Simulation summary

Cs4SrSn3Se9 (R3, no. 146); r2SCAN+rVV10; V/N 34.9 Å³ per atom [observed: volume 34.71 Å³/atom (293 K, diffraction)]
Au3SbSe4 (C2/m), no spin; r2SCAN+rVV10; V/N 24.6 Å³ per atom